First-principles data

Th-Ir-Al compound ThIrAl (P6̄2m) by r²SCAN => calculated band gap with SOC 0.00 eV
CuHPO4 (R-3) by r2SCAN+U => spontaneous magnetization 0.047 T
cubic Cs₂TeCl₆(100) with a cubic VN(100) overlayer by r2SCAN+rVV10 => minimum atom–atom distance between film and substrate 2.80 Å, interface dipole Δ 0.755 eV
Ca₄Sr₄SiGe₃ (I4mm) by optPBE-vdW => formation energy from the elements -0.59 eV/atom
monolayer WTe₂ stacked on monolayer HfSeS by r2SCAN+rVV10 with HSE06 band edges (remark: unreliable, as it has next to no gap) => CBO (WTe₂ relative to HfSeS) 1.050 eV
Rb2SnTe5 (I4/mcm), (101) surface, ending in half a plane of RbTe over Te by r2SCAN+rVV10 => surface energy per unit area 0.43 J/m^2
MoWSeS₃ (P3m1) by r2SCAN+rVV10 => conduction-band density-of-states effective mass 2.0 mₑ, effective density of states in the conduction band at room temperature 7e+19 per cm³, energy separation between the two lowest conduction bands 0.00 eV, valence-band hole effective mass 0.89 mₑ, hole DOS mass m_dh 1.3 mₑ, valence band effective density of states N_v at room temperature 3.9e+19 per cm³
zincite (zinc monoxide), (101̄0)-plane biaxial strain: -2.4% by HSE06 => lowest zone-center optical phonon frequency (negative if imaginary) 95.20 cm^-1
RbGd(SO4)2·H2O (P21/c) by r²SCAN => EFG V_zz (Rb) 2.31 ×10²¹ V/m², asymmetry parameter η of the Rb EFG tensor 0.50, modulus of the rubidium nuclear quadrupole coupling e²Qq/h 7.46 MHz, highest Rb NQR frequency 3.88 MHz, EFG V_zz (Gd) -4.05 ×10²¹ V/m², asymmetry parameter η of the Gd EFG tensor 0.87
calcium iridium germanide (CaIr₄Ge₆) (I4̄2m) by r²SCAN => density of states at the Fermi level 0.15 per eV per atom
Ta-Au compound Ta₃Au (Pm3̄n), lattice parameters set to Hf₃Au values by GGA-PBEsol (remark: without LO-TO splitting) => highest phonon wavenumber at q = 0 (without LO–TO splitting) 186 cm^-1
Sn₃GeO₈ (P4̄m2), (110)-plane biaxial strain: -1% by GGA-PBEsol => calculated E_gap 1.04 eV
Li-Cd compound Li₄Cd (C2/m) by r²SCAN => density of states at the Fermi level 0.39 per eV per atom
3C-IrSrO₃ by HSE06 => calculated E_gap 0.61 eV; vs observed: band gap 0 eV (a metal, no gap)
LuBiSc₂B₄O₁₂ (P1) by derived from HSE06, and from the study of self-trapping (r2SCAN, with the carrier's self-interaction removed), with any spin-orbit correction => calculated bandgap with any SOC correction, minus the depth of the electron polaron level 1.94 eV
4H-CrBaO₃ (P6₃/mmc) by r2SCAN+U => on-site magnetic moment m_Cr 1.85 Bohr magnetons
Rh3IrGe4 (Pm) by r²SCAN => average net Bader charge per Rh atom -0.40 e, average net Bader charge per Ir atom -0.67 e, average net Bader charge per Ge atom 0.47 e
Cr₃Na₃SiSe₈ (R3̄m) by r2SCAN shifted to the HSE06 gap => calculated blueshift of the absorption onset from the bandgap 0.26 eV, absorption threshold for vertical transitions at α = 10 μm⁻¹ 2.28 eV, direct-transition absorption coefficient α(589 nm) 2.7 per μm, maximum theoretical PV efficiency for a 0.5-micrometer-thick absorber (direct absorption only) 23.5 %
Ti2NbGa (P4/mmm) by r²SCAN => CIE L* 79, a* -2, CIE b* 0.00, CIE 1976 a,b chroma 2
magnesium beryllium tin phosphide (MgBeSn₂P₄) (I4̄), Ga dopant on a Sn site (Ga_Sn) by the study of a defect (r2SCAN, along one configuration coordinate) => defect Huang-Rhys factor S 8.5, room-temperature linewidth of the acceptor emission band 0.30 eV
neodymium gold antimonide (Nd₃Au₃Sb₄) (I4̄3d) by r2SCAN+rVV10 (remark: 4f levels left out) => linear pressure coefficient of E_g -2.6 meV/GPa, calculated change in band gap per unit volumetric strain 0.23 eV, calculated logarithmic volume derivative of the minimum direct bandgap -1.44 eV, bulk modulus B 87.0 GPa
Sr2RhPuO6 (P21/c) by r2SCAN shifted to the HSE06 gap => long-wavelength refractive index 2.60, electronic dielectric constant 6.74, refractive index at 589 nm 3.08, Δn (long-wavelength limit) 0.151, birefringence at 589 nm 0.126, absorption threshold for vertical transitions at α = 1 μm⁻¹ 1.89 eV
thallium strontium nickel fluoride (Tl₃SrNi₂F₉) (P3̄m1) by r2SCAN+U shifted to the HSE06 gap => absorption threshold for vertical transitions at α = 1 μm⁻¹ 5.20 eV, calculated blueshift of the absorption onset from the bandgap 0.14 eV, absorption threshold for vertical transitions at α = 10 μm⁻¹ 5.49 eV, direct-transition absorption coefficient α(589 nm) 0.00 per μm, maximum theoretical PV efficiency for a 0.5-micrometer-thick absorber (direct absorption only) 0.0 %
Ni-Au-Cu-Sn compound Ni₂AuCuSn₄ (P3̄m1) by PET-OMat-S (machine-learned potential) => lowest zone-center optical phonon frequency (negative if imaginary) 63.16 cm^-1
CeRhAs (Pnma) by r²SCAN => root mean square displacement (RMSD) of As along the crystallographic a axis at 298 K 0.129 Å, square root of the b-axis mean-square displacement of As at 298 K 0.086 Å, r.m.s. amplitude of thermal vibration of As along the c-axis at T = 298 K 0.087 Å
Ba-Cu-Ag compound Ba₆CuAg₂ (P2₁/c) by r²SCAN => density of states at the Fermi level 0.73 per eV per atom
sodium metathioantimonite (R3m) by PET-OMAD-S (machine-learned potential) => lowest zone-center optical phonon frequency (negative if imaginary) 67.91 cm^-1
sodium copper arsenide (NaCu₄As₂) (R3̄m) by r²SCAN => Drude plasma energy ħΩ_p 4.17 eV, Fermi-surface rms average of v_F 6.26 ×10⁵ m/s, resistivity–mean free path product (ρλ) 19.3 ×10⁻¹⁶ Ω m², ω_p,min 0.68 eV, ω_p,max 5.08 eV, ρ × λ (best axis) 13.0 ×10⁻¹⁶ Ω m²
InGaAsSb (P3m1), (11-20) surface, 8.6 Å film by GGA-PBEsol => surface energy per unit area 0.47 J/m^2
yttrium disulfide (C2/m), calculated at 600 K by r²SCAN => cutoff frequency for 50% of the phonon heat transport 70 cm^-1, cutoff frequency for 90% of the phonon heat transport 156 cm^-1
silver aluminum telluride (AgAl₅Te₈) (C2) by r2SCAN+rVV10 => ΔE(VB1–VB2) 0.06 eV
V-Ti-Re compound V₉Ti₂Re (Cmmm) by GGA-PBEsol => V/N 13.6 Å^3/atom